Simulation summary

1. cubic strontium fluoride (SrF2) (Fm-3m): PET-OMAD-S (machine-learned potential) softest optical mode frequency at q = 0 (negative if unstable) 212.5 1/cm, directionally averaged linear coefficient of thermal expansion (CTE) at 300 K 18.93 10⁻⁶/K, Grüneisen parameter at 300 K 1.763, Cp(300 K) 70.20 J/(mol K), S(298.15 K) 82.92 J/(mol K); vs observed: linear thermal expansion coefficient 19 10⁻⁶/K (295 K), Grüneisen parameter 1.637 (fluorite, 295 K), heat capacity 69.9 J/(mol K) (polycrystal, cast), standard entropy 82.1 J/(mol K) (298 K)
2. monoclinic Ba2PbBrCl5 (Cm): a learned potential, harmonic, at constant volume, on a structure that the potential relaxed and DFT didn't harmonic phonon heat capacity at 298 K calculated with a machine-learned potential 217.8 J/(mol K)